Crystal & Space group & System & Method & Remark & Result & measured \\
\hline
scandium indium aluminum nitride Sc$_3$In$_2$AlN$_6$ & P2/m, No. 10 & - & r²SCAN & - & lowest Γ-point phonon frequency excluding acoustic modes (imaginary reported as negative) 120.2 1/cm; average linear thermal expansion coefficient at room temperature 9.280 ppm/K; Gruneisen gamma at room temperature 2.022; heat capacity at constant pressure (300 K) 238.2 J/(mol K); S at 298.15 K 220.2 J/(mol K) & - \\
barium copper selenide BaCu$_4$Se$_3$ & Cmcm, No. 63 & - & r2SCAN, harmonic, at constant volume & - & harmonic heat capacity C$_V$ at 298 K (r2SCAN) 193.6 J/(mol K) & - \\
intermetallic Ti$_4$InBi & Cmmm, No. 65 & - & r²SCAN & - & hull distance 57 meV per atom; crystal binding energy relative to isolated atoms 4.08 eV per atom; electronic density of states at the Fermi level N(E$_F$) 0.78 per eV per atom; Sommerfeld parameter γ from the bare DOS at E$_F$ 10.98 mJ/(mol K²); density 7.52 g/cm^3; E$_{form}$ (SOC) -0.163 eV per atom & - \\
intermetallic Ir$_2$ZnSn & I4/mmm, No. 139 & - & r²SCAN & - & hull distance 61 meV per atom; crystal binding energy relative to isolated atoms 4.93 eV per atom; electronic density of states at the Fermi level N(E$_F$) 0.25 per eV per atom; Sommerfeld parameter γ from the bare DOS at E$_F$ 2.36 mJ/(mol K²); density 15.46 g/cm^3; E$_{form}$ (SOC) -0.156 eV per atom & - \\
intermetallic Nb$_2$FePtSn$_2$ & I-42d, No. 122 & - & r²SCAN & - & C$_V$ at 50 K 35.4 J/(mol K); C$_V$ at 100 K 89.4 J/(mol K); C$_V$ at 200 K 129.6 J/(mol K); C$_V$ at 298 K 139.8 J/(mol K); C$_V$ at 600 K 147.0 J/(mol K); C$_V$ at 1000 K 148.8 J/(mol K) & - \\
intermetallic Fe$_6$Pd$_{12}$Au & R-3, No. 148 & - & r²SCAN & - & hull distance 40 meV per atom; crystal binding energy relative to isolated atoms 4.36 eV per atom; electronic density of states at the Fermi level N(E$_F$) 0.61 per eV per atom; Sommerfeld parameter γ from the bare DOS at E$_F$ 27.4 mJ/(mol K²); density 10.98 g/cm^3; E$_{form}$ (SOC) -0.121 eV per atom & - \\
intermetallic CoPt$_6$In & P4/mmm, No. 123 & - & PBEsol+DMFT & not the ground state & Sommerfeld coefficient γ 57.080 mJ/(mol K²) & - \\
Zr5RhCu4 & P4/mmm & - & r²SCAN & - & hull distance 59 meV per atom; crystal binding energy relative to isolated atoms 5.20 eV per atom; electronic density of states at the Fermi level N(E$_F$) 0.67 per eV per atom; Sommerfeld parameter γ from the bare DOS at E$_F$ 15.8 mJ/(mol K²); density 7.76 g/cm^3 & - \\
intermetallic NdAuSn & P6$_3$/mmc, No. 194 & - & r²SCAN & 4f levels left out & hull distance 75 meV per atom; electronic density of states at the Fermi level N(E$_F$) 0.34 per eV per atom; Sommerfeld parameter γ from the bare DOS at E$_F$ 2.43 mJ/(mol K²); density 9.97 g/cm^3; E$_{form}$ (SOC) -0.873 eV per atom & - \\
VSCl & C2/m & - & PBEsol+DMFT & - & Sommerfeld coefficient γ 12.858 mJ/(mol K²) & - \\
Nd3Te4 & I-43d & - & a learned potential, quasi-harmonic to first order, at constant pressure, on a structure that the potential relaxed and DFT didn't & - & molar heat capacity C$_p$ at room temperature using a machine-learning force field 175.0 J/(mol K) & - \\
Cu1 Si1 Te3 & R-3, No. 148 & - & PBEsol+DMFT & - & Sommerfeld coefficient γ 7.395 mJ/(mol K²) & - \\
bismuth scandium selenide BiSc$_6$Se$_5$ & C2/m, No. 12 & - & r²SCAN & - & hull distance 54 meV per atom; crystal binding energy relative to isolated atoms 4.87 eV per atom; electronic density of states at the Fermi level N(E$_F$) 0.54 per eV per atom; Sommerfeld parameter γ from the bare DOS at E$_F$ 15.2 mJ/(mol K²); density 5.63 g/cm^3; E$_{form}$ (SOC) -1.612 eV per atom & - \\
strontium rhodium arsenide SrRh$_4$As$_3$ & P4/mmm, No. 123 & - & r²SCAN & - & hull distance 0.0 meV per atom; crystal binding energy relative to isolated atoms 4.78 eV per atom; electronic density of states at the Fermi level N(E$_F$) 0.36 per eV per atom; Sommerfeld parameter γ from the bare DOS at E$_F$ 6.80 mJ/(mol K²); density 8.28 g/cm^3 & - \\
intermetallic Ca$_2$RhCu & P2$_1$/m, No. 11 & - & r²SCAN & - & hull distance 35 meV per atom; crystal binding energy relative to isolated atoms 3.65 eV per atom; electronic density of states at the Fermi level N(E$_F$) 0.39 per eV per atom; Sommerfeld parameter γ from the bare DOS at E$_F$ 3.64 mJ/(mol K²); density 4.50 g/cm^3 & - \\
Sr2Pd4AgBi3 & P-4m2 & - & r2SCAN+rVV10 & - & hull distance 20 meV per atom; crystal binding energy relative to isolated atoms 3.82 eV per atom; electronic density of states at the Fermi level N(E$_F$) 0.44 per eV per atom; Sommerfeld parameter γ from the bare DOS at E$_F$ 10.4 mJ/(mol K²); density 9.23 g/cm^3; E$_{form}$ (SOC) -0.538 eV per atom & - \\
intermetallic Re$_2$CoSn$_3$ & Cmmm, No. 65 & - & PBEsol+DMFT & - & Sommerfeld coefficient γ 15.138 mJ/(mol K²) & - \\
intermetallic Ti$_8$Bi & I4/mmm, No. 139 & - & r²SCAN & - & hull distance 28 meV per atom; crystal binding energy relative to isolated atoms 4.47 eV per atom; electronic density of states at the Fermi level N(E$_F$) 1.02 per eV per atom; Sommerfeld parameter γ from the bare DOS at E$_F$ 21.60 mJ/(mol K²); density 6.05 g/cm^3; E$_{form}$ (SOC) -0.043 eV per atom & - \\
La5 P2 Si2 & Cmce, No. 64 & - & r2SCAN+rVV10 & - & hull distance 14 meV per atom; crystal binding energy relative to isolated atoms 5.40 eV per atom; electronic density of states at the Fermi level N(E$_F$) 0.84 per eV per atom; Sommerfeld parameter γ from the bare DOS at E$_F$ 17.82 mJ/(mol K²); density 5.61 g/cm^3 & - \\
intermetallic Ni$_7$Cu$_3$ & C2/m, No. 12 & - & r²SCAN & - & hull distance 55 meV per atom; crystal binding energy relative to isolated atoms 4.37 eV per atom; electronic density of states at the Fermi level N(E$_F$) 0.78 per eV per atom; Sommerfeld parameter γ from the bare DOS at E$_F$ 18.4 mJ/(mol K²); density 9.30 g/cm^3 & - \\
barium vanadium fluoride BaV$_4$F$_{12}$ & I4/mmm, No. 139 & - & r2SCAN+U & - & hull distance 35 meV per atom; electronic density of states at the Fermi level N(E$_F$) 0.24 per eV per atom; Sommerfeld parameter γ from the bare DOS at E$_F$ 9.7 mJ/(mol K²); density 3.65 g/cm^3 & - \\
intermetallic FeZn$_6$ & Fm-3m, No. 225 & (111) plane strained biaxially by +2% & PBEsol+DMFT & - & Sommerfeld coefficient γ 14.637 mJ/(mol K²) & - \\
intermetallic La$_6$AuZn$_2$ & Fmmm, No. 69 & - & r²SCAN & - & hull distance 28 meV per atom; crystal binding energy relative to isolated atoms 3.67 eV per atom; electronic density of states at the Fermi level N(E$_F$) 0.83 per eV per atom; Sommerfeld parameter γ from the bare DOS at E$_F$ 17.64 mJ/(mol K²); density 6.96 g/cm^3; E$_{form}$ (SOC) -0.350 eV per atom & - \\
Ge2 Sb2 Y5 & Cmce, No. 64 & - & r2SCAN+rVV10 & - & hull distance 5 meV per atom; crystal binding energy relative to isolated atoms 5.10 eV per atom; electronic density of states at the Fermi level N(E$_F$) 0.77 per eV per atom; Sommerfeld parameter γ from the bare DOS at E$_F$ 16.29 mJ/(mol K²); density 5.86 g/cm^3; E$_{form}$ (SOC) -1.168 eV per atom & - \\
La12Pd5In & Immm & - & r²SCAN & - & hull distance 17 meV per atom; crystal binding energy relative to isolated atoms 4.45 eV per atom; electronic density of states at the Fermi level N(E$_F$) 0.91 per eV per atom; Sommerfeld parameter γ from the bare DOS at E$_F$ 38.7 mJ/(mol K²); density 6.89 g/cm^3 & - \\
Au2 O16 S4 Y1 & C2/m, No. 12 & - & r²SCAN & - & vibrational entropy at 50 K 44 J/(mol K); vibrational entropy at 100 K 129 J/(mol K); vibrational entropy at 200 K 288 J/(mol K); vibrational entropy at 298 K 419 J/(mol K); vibrational entropy at 600 K 722 J/(mol K); vibrational entropy at 1000 K 987 J/(mol K) & - \\
Ta5Ti3 & P4/mmm & - & PBEsol+DMFT & - & Sommerfeld coefficient γ 41.880 mJ/(mol K²) & - \\
nickel aluminum silicide NiAlSi & R-3m, No. 166 & - & r²SCAN & - & hull distance 60 meV per atom; crystal binding energy relative to isolated atoms 4.77 eV per atom; electronic density of states at the Fermi level N(E$_F$) 0.29 per eV per atom; Sommerfeld parameter γ from the bare DOS at E$_F$ 2.04 mJ/(mol K²); density 4.58 g/cm^3 & - \\
Ca8Sn2Ge & C2/m & - & r²SCAN & - & hull distance 93 meV per atom; crystal binding energy relative to isolated atoms 2.98 eV per atom; electronic density of states at the Fermi level N(E$_F$) 0.51 per eV per atom; Sommerfeld parameter γ from the bare DOS at E$_F$ 13.1 mJ/(mol K²); density 2.93 g/cm^3; E$_{form}$ (SOC) -0.523 eV per atom & - \\
potassium magnesium iron chloride KMgFe$_2$Cl$_8$ & C2/m, No. 12 & - & r2SCAN+U+rVV10 & - & hull distance 88 meV per atom; electronic density of states at the Fermi level N(E$_F$) 0.74 per eV per atom; Sommerfeld parameter γ from the bare DOS at E$_F$ 20.8 mJ/(mol K²); density 2.43 g/cm^3 & - \\
PbRe2O8 & P31m & - & r²SCAN & - & C$_V$ at 50 K 77 J/(mol K); C$_V$ at 100 K 123 J/(mol K); C$_V$ at 200 K 176 J/(mol K); C$_V$ at 298 K 205 J/(mol K); C$_V$ at 600 K 248 J/(mol K); C$_V$ at 1000 K 263 J/(mol K) & - \\
zircon-type lanthanum vanadate (LaVO4) & - & - & GGA-PBEsol & - & lowest Γ-point phonon frequency excluding acoustic modes (imaginary reported as negative) 80.45 1/cm; average linear thermal expansion coefficient at room temperature 3.344 ppm/K; Gruneisen gamma at room temperature 0.534; heat capacity at constant pressure (300 K) 114.00 J/(mol K); S at 298.15 K 127.44 J/(mol K) & LaVO4 (P21/c): linear thermal expansion coefficient = 9.74 10⁻⁶/K (303 to 1173 K, high-temperature powder XRD) \\